First-principles data

When the calcium zinc fluoride CaZnF4 (space group I4_1/a, tetragonal) is calculated with a hybrid's calculation of manganese's light (HSE06 ΔSCF on r2SCAN+U's structure, scaled to measurement), the emission energy Eem of Mn²⁺ is 2.257 eV.